Calculations on orthorhombic KSCN with hybrid DFT (HSE06) yield a theoretical band gap of 5.25 eV. Calculations on V2WBr12 [No. 12] with hybrid DFT (HSE06) yield a theoretical band gap of 1.62 eV. With HSE06+D3(BJ), we obtain for Te4As3PI4 [No. 156] (+2.4% uniaxial strain along [1-100], other dimensions held) a theoretical band gap of 1.28 eV. With rev-vdW-DF2, we obtain for wurtzite CdS [P63mc] a theoretical band gap of 1.01 eV. In the lab, it shows a band gap of 2.4 eV (greenockite). With GLLB-SC, we obtain for rock-salt MgO (+1.5% shear strain between [001] and [110]) a theoretical band gap of 8.24 eV. In experiments on unstrained MgO (rock salt, Fm-3m), the band gap is 7.83 eV. Calculations on SrY2S4 [P2/m] with DFT-LDA yield a theoretical band gap of 1.41 eV. In experiments on SrY2S4 (orthorhombic, Pnma), the band gap is 3.1 eV. Calculations on LaCeH2Se2 [No. 187] with hybrid DFT (HSE06) yield a theoretical band gap of 2.61 eV. Calculations on CoNi3Sn2 [P-3m1] (-3.6% biaxial strain in the (0001) plane) with HISS yield a theoretical band gap of 0.00 eV. With hybrid DFT (HSE06), we obtain for Rb3KBa4Ti4Nb4O24 [No. 156] a theoretical band gap of 3.78 eV. Calculations on ZnCoO(PO4) [No. 2] with hybrid DFT (HSE06) yield a theoretical band gap of 2.65 eV. Calculations on Sr2(SO3)(SO4) [No. 8] with hybrid DFT (HSE06) yield a theoretical band gap of 6.65 eV. Calculations on Fe5Si3O12 [No. 9] with hybrid DFT (HSE06) yield a theoretical band gap of 2.24 eV. With hybrid DFT (HSE06), we obtain for ScBiTe3 [No. 2] a theoretical band gap of 1.51 eV. Calculations on TaNbW6S12Se4 [No. 44] with HSE06+D3(BJ) yield a theoretical band gap of 0.00 eV. With hybrid DFT (HSE06), we obtain for rhombohedral LaFeO3 (-1% uniaxial strain along [0001]) (remark: doubtful) a theoretical band gap of 1.86 eV. Calculations on YbHgSn [No. 186] (-1% biaxial strain in the (0001) plane) with hybrid DFT (HSE06) yield a theoretical band gap of 0.00 eV. With r2SCAN+rVV10, we obtain for Zn5(CN2)4(OH)F [No. 44] a theoretical band gap of 3.05 eV. Calculations on C6H14N8NiO2 [No. 14] (at 8 GPa) with r2SCANh yield a theoretical band gap of 2.29 eV. With HISS+SOC, we obtain for kesterite-type Cu2ZnGeTe4 (+2% uniaxial strain along [100]) a theoretical band gap of 0.74 eV. With hybrid DFT (HSE06), we obtain for TiTaNb [No. 156] a theoretical band gap of 0.00 eV. With hybrid DFT (HSE06), we obtain for LaCu3Ti4O12 [No. 204] a theoretical band gap of 0.00 eV. Calculations on KLi2PS4 [I-42m] with DD-r2SCANH yield a theoretical band gap of 4.44 eV. Calculations on AlPbTe3 [No. 162] with HSE06+D3(BJ) yield a theoretical band gap of 0.00 eV. Calculations on KVS3 [No. 11] with r2SCAN+rVV10 yield a theoretical band gap of 0.00 eV.